First-principles data

LaRuIr2Al4 [R-3m]
functional: r2SCAN
reflection dip wavelength λ_dip: 560 nm
reflectance at the dip minimum: 42 %

Ag₂MnSiSe₄ [I4̄2m]
functional: r²SCAN+rVV10
critical temperature for antiferromagnetic order: 10 K
MFA critical temperature Tc: 24 K
asymptotic Curie temperature: -37 K
energy width of the spin-wave spectrum: 3.1 meV
largest spin-wave velocity: 2.7 km s⁻¹

Rb₂KScBr₆ [P2₁/c]
functional: r²SCAN+rVV10
electric field gradient Vzz at Rb: -1.74 ×10²¹ V/m²
asymmetry parameter η of the Rb EFG tensor: 0.20
magnitude of the Rb quadrupole coupling constant: 5.63 MHz
maximum rubidium nuclear quadrupole resonance (NQR) frequency: 2.83 MHz
electric field gradient Vzz at K: 0.47 ×10²¹ V/m²
asymmetry parameter η of the K EFG tensor: 0.39

Ag₂MoO₄ [Cm]
functional: r2SCAN
average volume per atom: 14 Å3/atom
measured: Ag2MoO4 (Fd-3m): volume = 14.45 Å³/atom (298 K, diffraction)

amorphous Ge36P7Se51S6
functional: r²SCAN+rVV10
remark: a learned potential made the glass
⟨Z*⟩ of Ge: 2.25 e
⟨Z*⟩ of P: 0.06 e
⟨Z*⟩ of S: -1.66 e
⟨Z*⟩ of Se: -1.40 e

Au₂GaAlSe₄ [I4̄2m]
functional: r2SCAN
average volume per atom: 24 Å3/atom

BaCoPuO₆ [P3̄1c]
functional: r²SCAN+U
average electron effective mass: 9.90 m₀

Y4Ni2Zn3 [Cmmm]
functional: r2SCAN
compression modulus: 71 GPa

KIn(SeO3)2 [Pnma]
functional: r2SCAN
square root of the per-axis mean-square displacement (MSD) of K at 0 K: 0.059 Å
square root of the per-axis mean-square displacement (MSD) of In at 0 K: 0.036 Å
square root of the per-axis mean-square displacement (MSD) of Se at 0 K: 0.041 Å
square root of the per-axis mean-square displacement (MSD) of O at 0 K: 0.065 Å

P-4m2 InGaSb2(100) [zincblende (110)] on Cmcm YBO3(100)
functional: r²SCAN+rVV10
work of interfacial separation: 0.84 J m-2
minimum distance across the interface d_min: 2.24 Å
interface dipole potential: 1.46 eV

C2H7FeO8P [P21/c]
functional: r²SCAN+U+rVV10
electric field gradient Vzz at Fe: 20.4 ×10²¹ V/m²
asymmetry parameter η of the Fe EFG tensor: 0.19
electric field gradient Vzz at P: 3.01 ×10²¹ V/m²
asymmetry parameter η of the P EFG tensor: 0.86

Nb₃Mo₂B₁₂ [R3̄m], spin-orbit: if heavy
functional: r²SCAN with the coupling to phonons
r2SCAN electronic specific heat coefficient γ, including any spin-orbit correction: 14.98 mJ/(mol K²)

SrCu₂O₂ [I4₁/amd], substitutional P on the O site, 1-in-20 replacement
functional: r²SCAN+rVV10
total spin magnetic moment of the cell: 1 μ_B
maximum atom-resolved spin moment: 0.180 μ_B

SrAu₆Bi₂ [Immm]
functional: r2SCAN
magnitude of the Bi quadrupole coupling constant: 400 MHz
maximum bismuth nuclear quadrupole resonance (NQR) frequency: 63.5 MHz

SrY5In3 [P63/mcm]
functional: r2SCAN
electric field gradient Vzz at Sr: 2.46 ×10²¹ V/m²
asymmetry parameter η of the Sr EFG tensor: 0.00
magnitude of the Sr quadrupole coupling constant: 18.1 MHz
maximum strontium nuclear quadrupole resonance (NQR) frequency: 3.02 MHz
electric field gradient Vzz at In: -4.08 ×10²¹ V/m²
asymmetry parameter η of the In EFG tensor: 0.35

CrON [C2/m]
functional: r²SCAN shifted to the HSE06 gap
calculated blueshift of the absorption onset from the bandgap: 0.01 eV
theoretical maximum power conversion efficiency of a 0.5 μm thick solar cell from direct absorption: 33.0 %